Formula, Symmetry, System, lab value, Method, Remark, Result
Li3Tb2TmSe6, "C2/m, No. 12", -, -, DFT-r2SCAN, 4f levels left out, theoretical Eg (direct) 2.52 eV
PdPtCu4, F-43m, -, -, DFT-r2SCAN, -, number of 4d electrons per palladium atom in filled states 9.4; occupied Pd 4d band center relative to the Fermi level -2.66 eV; number of 5d electrons per platinum atom in filled states 9.2; occupied Pt 5d band center relative to the Fermi level -2.87 eV; number of 3d electrons per copper atom in filled states 9.8; occupied Cu 3d band center relative to the Fermi level -2.91 eV
GaSnTe, "R-3m, No. 166", "two-dimensional crystal, 1-layer slab", -, rVV10, -, electron work function 4.56 eV
cubic HfN (100)/trigonal MgBr2 (0001) contact, -, -, -, r²SCAN+rVV10 with HSE06 band edges, this method failed a lab check: a barrier's change between two metals on one substrate, Schottky barrier height for electrons -0.16 eV; Schottky barrier height for holes 5.62 eV
"junction between GaP0.5As0.5 and Al0.875In0.125P, pseudomorphic on GaP(001)", -, -, -, HSE06 + SOC, -, barrier height for electrons going from GaP0.5As0.5 to Al0.875In0.125P -0.531 eV; barrier height for holes going from GaP0.5As0.5 to Al0.875In0.125P 0.809 eV; theoretical Eg(GaAs0.5P0.5) 1.816 eV; theoretical Eg(In0.125Al0.875P) 2.093 eV
triclinic CuWO4, P-1, -, "highest zone-centre phonon 905.9 cm⁻¹ (single crystal, Raman scattering)", DFT-HSE06, -, "frequency of the highest optical mode at Γ calculated with the HSE06 hybrid functional, neglecting LO–TO splitting 938 1/cm; integrated molar absorption coefficient of the strongest IR line at the HSE06 level 1232 km/mol per formula unit; HSE06 total integrated infrared absorption intensity per unit volume 87.54 km/mol per Å³; fraction of the total IR intensity in the strongest line (HSE06) 21 %"
CoCu4In3, "P3m1, No. 156", -, -, SCAN+rVV10, -, theoretical VBM–CBM gap 0.00 eV
BiPtSbO6, "P-31c, No. 163", -, -, DFT-r2SCAN, -, effective longitudinal optical phonon frequency 44 meV
Sr2CuZn2Sb3, "P6_3/mmc, No. 194", external pressure of 0.5 GPa, -, DFT-PBEsol, -, V/N 25.7 Å^3/atom
Au14ZnSn, "P4/mmm, No. 123", -, -, DFT-r2SCAN, -, optical reflectivity R at 450 nm 50 %; optical reflectivity R at 550 nm 65 %; optical reflectivity R at 633 nm 77 %; optical reflectivity R at 650 nm 79 %
orthorhombic Cu3Ge (100) grown on rhombohedral InF3 (0001), -, -, -, r²SCAN+rVV10, -, shortest interfacial contact distance 1.99 Å; interface dipole Δ -1.03 eV
eta-Ti3N2, "R-3m, No. 166", -, -, DFT (LDA), -, V/N 10.7 Å^3/atom
ordered Ga0.2Al0.8P, "I-4m2, No. 119", cell parameters taken from GaAl4As5, -, DFT-PBEsol, -, orientationally averaged effective hole mass (harmonic average) 0.275 m_e; isotropic shear modulus μ (Hill approximation) 43.88 GPa; VRH Young's modulus 102.2 GPa; elastic modulus C11 115.3 GPa; elastic modulus C12 8.49 GPa
TiFeCuAl, "F-43m, No. 216", -, -, DFT-r2SCAN, -, average partial charge on titanium by Bader partitioning 1.30 e; average partial charge on iron by Bader partitioning -1.34 e; average partial charge on copper by Bader partitioning -1.25 e; average partial charge on aluminum by Bader partitioning 1.30 e
Mn3B7O13I, "F-43c, No. 219", -, -, r²SCAN+U, -, mean force-constant self-term for Mn 133 N/m; mean force-constant self-term for B 512 N/m; mean force-constant self-term for O 410 N/m; mean force-constant self-term for I 64 N/m
Ba2InGaO5, "Imma, No. 74", Co-on-Ga substitution, -, r²SCAN with HSE06 band edges, -, zero-phonon transition energy for electron capture by the q = +1 defect 2.17 eV; Franck-Condon shift dFC for capture of an electron by a center of charge +1 0.86 eV; average phonon energy for electron capture in charge state +1 65 meV; lower bound to the Huang-Rhys S factor for electron capture at a centre in charge state +1 13.1; peak emission energy Eem for electron capture at charge +1 (if radiative) 1.31 eV
(0001) MgRhF6 surface, "R-3, No. 148", Mg termination above 3 F, -, DFT-r2SCAN, -, electron work function 8.51 eV
Rb2AgBrF8, "Immm, No. 71", -, -, DFT-r2SCAN, -, max. phonon frequency 623 1/cm; highest LO phonon frequency at Γ 623 1/cm; phonon band centre 220 1/cm; θD (from mean phonon frequency) 422 K; largest gap in the vibrational density of states (VDOS) 64 1/cm; energy of zero-point lattice vibrations 40.9 meV per atom
YMg5Rh2, Immm, -, -, DFT-r2SCAN, -, number of 4d electrons per yttrium atom in filled states 2.1; occupied Y 4d band center relative to the Fermi level -2.03 eV; number of 4d electrons per rhodium atom in filled states 8.9; occupied Rh 4d band center relative to the Fermi level -2.25 eV
SrGaAs, "Pnma, No. 62", holes, -, r²SCAN + SOC, "The undoped crystal's own electrons and holes change the coefficient by 10 μV/K or more up to 10²⁰ per cm³ at 300 K, up to 10²⁰ at 600 K and up to 10²⁰ at 900 K, and the second set's often at heavier doping and lower temperature too. Those values hang on the overlap, and on giving electrons and holes the same relaxation time. r2SCAN can close a real gap. HSE06 gives these bands no gap", Seebeck coefficient S at T = 600 K and doping concentration 1e+18 cm⁻³ 22 μV K⁻¹; Seebeck coefficient S at T = 600 K and doping concentration 1e+19 cm⁻³ 26 μV K⁻¹; Seebeck coefficient S at T = 600 K and doping concentration 1e+20 cm⁻³ 58 μV K⁻¹; Seebeck coefficient S at T = 600 K and doping concentration 1e+21 cm⁻³ 30 μV K⁻¹
LaRu2Sb2, I4/mmm, -, -, DFT-r2SCAN, -, electronic density of states N(EF) with SO coupling 0.44 per eV per atom
(100) ordered InAs0.5Sb0.5 surface, "P4/nmm, No. 129", t_film = 11.3 Å, -, DFT (LDA), -, electron work function 4.38 eV
ZnTe, -, "Ru_i diffusion, net charge 0, unpaired electrons: 2", -, DFT-r2SCAN, "The search reached its limit of time before it had tried every likely hop, so a lower path is likelier than usual", three-dimensional migration energy 0.79 eV
Ca2Fe3Sb(PO4)6, "R3, No. 146", -, -, r²SCAN+U, -, hole effective mass mh* in the (001) plane 1.7 m_e
Ce5AsS4, "I4/mmm, No. 139", -, -, DFT-r2SCAN, -, net spin moment 0.36 μB per atom
NiCu3, "Imm2, No. 44", -, -, DFT-r2SCAN, -, K0 179 GPa
VOs, "Pm-3m, No. 221", -, -, DFT-r2SCAN, -, number of 3d electrons per vanadium atom in filled states 3.8; occupied V 3d band center relative to the Fermi level -3.02 eV; number of 5d electrons per osmium atom in filled states 7.0; occupied Os 5d band center relative to the Fermi level -3.92 eV
CuSO4, "P2_1/m, No. 11", -, -, r²SCAN+rVV10, -, centroid of the Cu-projected phonon DOS 185 1/cm; centroid of the S-projected phonon DOS 652 1/cm; centroid of the O-projected phonon DOS 506 1/cm
pyrite-type RuO2, -, -, RuO2 (P42/mnm): formation enthalpy -305 kJ/mol, HSEsol, -, formation enthalpy -1.04 eV/atom
Au2CaSnSe2Te2, "C2, No. 5", -, -, rev-vdW-DF2, doubtful: it relaxed to a cell whose proportions differ from the given one's by over 8%, me* 0.33 m_e
Nb6RhGa, "Pm-3, No. 200", -, -, DFT-r2SCAN, "metallic, and in good metals electrons carry most of the heat", "K/μ 2.30; longitudinal sound velocity 5.85 km s⁻¹; shear-wave speed cs 3.07 km s⁻¹; Debye-averaged speed of sound 3.43 km s⁻¹; Debye temperature (ΘD) 396 K; κph,min 1.0 W m-1 K-1"
Hf2N2S, "P6_3/mmc, No. 194", temp. 600 K, -, DFT-r2SCAN, -, "lattice thermal conductivity κL 8.7 W m-1 K-1; κ_lat without phonon-isotope scattering 8.7 W m-1 K-1; κph with boundary scattering for 100 nm grains 6.2 W m-1 K-1; lattice thermal diffusivity αL 3.2 mm²/s; ρc_v 2.71 MJ/(m³ K); anharmonic linewidth/frequency (heat-capacity-weighted, %) 1.7"